Q: What does DFT-r2SCAN give for ErCoIn₅ (P4/mmm)?
A: The electron occupation of the 5p subshell per indium atom is 2.0 and the normalized first moment of the occupied In 5p projected density of states about EF is -3.49 eV.

Task: estimate the DFT-r2SCAN result for Pt₂ZnIn₂ (P3̄m1).
Answer: Bader partial charge averaged over Pt sites -1.05 e, Bader partial charge averaged over Zn sites 0.57 e and Bader partial charge averaged over In sites 0.76 e

Task: estimate the DFT-HSE06 result for aluminum monotelluride (AlTe) (R3m).
Answer: calculated lowest direct bandgap 2.46 eV

Task: estimate the DFT-r2SCAN result for TiPd8Sb2 (C2/m).
Answer: calculated electronic band gap 0.00 eV

Task: estimate the r²SCAN with HSE06 band edges result for fluorine at the oxygen position (FO) in dicalcium aluminate (Ca₂Al₂O₅) (Fmmm) (site 8f at 0.25 0.25 0.25, in the growth that favours it most) (remark: further charges may be stable).
Answer: formation energy in the +1 charge state with the Fermi level at the valence band maximum -2.73 eV, formation energy in the 0 charge state with the Fermi level at the valence band maximum 2.28 eV and formation energy in the -1 charge state with the Fermi level at the valence band maximum 7.12 eV

Task: estimate the DFT-r2SCAN result for La2MnIr4P3 (P-4m2).
Answer: incompressibility 180 GPa

Task: estimate the r²SCAN+rVV10 result for FrLuTe₄ (P4/nbm).
Answer: ΔEf -1.03 eV atom⁻¹

Q: What does MACE-MPA-0+D3(BJ) (machine-learned potential) give for InGaO₃ (Cmc2₁) (+0.75% uniaxial strain along [100])?
A: The lowest optical phonon frequency at Γ (imaginary shown as negative) is 70.61 cm⁻¹.

Task: estimate the r²SCAN+U result for Li4Cu3Cr3Te2O16 (P1).
Answer: energy above the ground-state hull 29 meV atom⁻¹, ρ 5.12 g/cc and formation energy E_f calculated with spin–orbit coupling (SOC) -1.690 eV atom⁻¹

Q: What does r²SCAN with HSE06 band edges give for nitrogen at the oxygen position (NO) in Bi₆HfO₈(PO₄)₂ (C2) (site 2b at 0 0.76 0.5, in the growth that favours it most) (remark: further charges may be stable)?
A: The E_form (EF at midgap) is 2.71 eV.

Task: estimate the DFT-r2SCAN result for ReTc/a-HfO₂ (remark: a learned potential made the glass).
Answer: work function Φ of the detached electrode 4.241 eV and unrelaxed work of adhesion 2.680 J/m^2

Task: estimate the r²SCAN shifted to the HSE06 gap result for MgNbOsAl (F4̄3m).
Answer: α at 589 nm (direct transitions only) 79 per μm and maximum theoretical PV efficiency for a 0.5-micrometer-thick absorber (direct absorption only) 11.0 %

Task: estimate the DFT-r2SCAN result for TiAu4Al (Cmmm).
Answer: nearest-neighbour Au–Au distance 2.76 Å, first-neighbor distance r(Au–Al) 2.77 Å and first-neighbor distance r(Ti–Au) 2.77 Å

Task: estimate the MACE-MPA-0 (machine-learned potential) result for GaAl2B2As5 (R3m).
Answer: lowest optical phonon frequency at Γ (imaginary shown as negative) 45.97 cm⁻¹

Task: estimate the r²SCAN+rVV10 result for the (10-1) surface of C16H12CdCl2N4O2 (C2/c) (ending in H over H (out of CH), half a plane of C, C (out of CH), H (out of CH), half a plane of C, C (out of CH), H and C).
Answer: surface energy γ 0.13 J/m^2

Q: What does DFT-r2SCAN give for MgZn₂F₆ (P3̄1m)?
A: The mean atomic volume is 11.1 Å³ per atom.

Q: What does rev-vdW-DF2 give for HfSnPtS₆ (P3m1)?
A: The mean atomic volume is 21.2 Å³ per atom.

Task: estimate the r²SCAN+rVV10 result for Pmmn TaNi₃ (001)/R3m NiS (101̄1).
Answer: interface separation energy 2.78 J/m^2, closest atomic contact across the interface 2.10 Å and interfacial contact potential -0.543 eV

Q: What does DFT-r2SCAN give for Na₂SrV₄O₁₂ (P4/nbm)?
A: The specific heat capacity at constant volume cV (T = 298 K) is 0.666 J g⁻¹ K⁻¹.

Q: What does DFT-r2SCAN give for LaCuSnS₃ (P2₁/m)?
A: The energy above the ground-state hull is 76 meV atom⁻¹, the atomisation energy per atom is 4.55 eV atom⁻¹, the ρ is 4.82 g/cc and the formation energy E_f calculated with spin–orbit coupling (SOC) is -1.223 eV atom⁻¹.

Q: What does DFT-r2SCAN give for Sr2ScGaS5 (Cmc21) (remark: signs depend on the cell's orientation)?
A: The Pockels tensor component r42 (electronic part) is -0.72 pm/V, the Pockels tensor component r23 (electronic part) is -0.72 pm/V, the Pockels tensor component r13 (electronic part) is 0.90 pm/V, the Pockels tensor component r51 (electronic part) is 0.98 pm/V and the Pockels tensor component r33 (electronic part) is -0.38 pm/V.

Task: estimate the DFT-HSE06 result for RbKReF6 (P-31c).
Answer: calculated electronic band gap 4.12 eV

Task: estimate the DFT-r2SCAN result for MnNi6Ge (P4/mmm).
Answer: Mn 3d contribution to N(EF) in states per eV per Mn atom 0.24, Ni 3d contribution to N(EF) in states per eV per Ni atom 0.55, Ge 4s contribution to N(EF) in states per eV per Ge atom 0.047 and Ge 4p contribution to N(EF) in states per eV per Ge atom 0.26

Task: estimate the DFT-r2SCAN result for AgCu₂VSe₄ (P4̄2m).
Answer: valence-band hole effective mass within the ab plane 1.0 m_e and mh* (∥ c) 0.50 m_e

Task: estimate the r²SCAN+U+rVV10 result for TlMnVCl₆ (C2).
Answer: centre of gravity of the occupied V 3d states with respect to the top of the valence band -2.09 eV, electron occupation of the 3p subshell per chlorine atom 5.5 and centre of gravity of the occupied Cl 3p states with respect to the top of the valence band -2.73 eV

Task: estimate the DFT-HSE06 result for Si on O's site in amorphous LaAlO3 (mean over sites) (remark: this method failed its lab check; a learned potential made the glass).
Answer: trap level Et − Ev (1+/2+) 4.20 eV, trap depth Ec − Et (1+/2+) 1.07 eV, trap level Et − Ev (0/1+) 3.67 eV, donor ionization energy (0/1+) 1.59 eV, acceptor ionization energy (1−/0) 4.46 eV and trap depth Ec − Et (1−/0) 0.81 eV

In the lab, VSb2O5 (C2/c) shows a density of 5.12 g/cm³ (stibivanite).
Q: What does r²SCAN+U give for stibivanite (VSb₂O₅) (C2/c)?
A: The energy above the ground-state hull is 15 meV atom⁻¹, the ρ is 5.13 g/cc and the formation energy E_f calculated with spin–orbit coupling (SOC) is -1.858 eV atom⁻¹.

Measurements on KSb (P21/c) find a formation enthalpy of -83 kJ/mol, or -0.43 eV/atom (298 K, thermochemical tables).
Task: estimate the DFT-r2SCAN result for KSb (P2₁/c).
Answer: ΔEf -0.58 eV atom⁻¹

Q: What does DFT-r2SCAN give for the 119Sn Mössbauer resonance in Sr₃Pt₂Sn₂ (Pbcm)?
A: The mean isomer shift δ with respect to CaSnO₃ or SnO₂ is 1.75 mm/s.

Task: estimate the DFT-r2SCAN result for CuAlSnS₄ (Imma).
Answer: incompressibility 87 GPa

Task: estimate the DFT-r2SCAN result for carbon at the oxygen position paired with tantalum at the hafnium position (CO–TaHf) in monoclinic hafnium dioxide (P2₁/c) (remark: C_O–Ta_Hf(+7) may not be converged; the host may rearrange around C_O–Ta_Hf(+5); C_O–Ta_Hf(+5) may not be converged).
Answer: trap level Et − Ev (5+/7+) 0.66 eV

When BaCu2SnS4 (P3121) is measured, the band gap is 1.88 eV (UV-vis diffuse reflectance).
Q: What does DFT-HSE06 give for copper barium tin sulfide (BaCu₂SnS₄) (P3₁21)?
A: The calculated electronic band gap is 1.64 eV.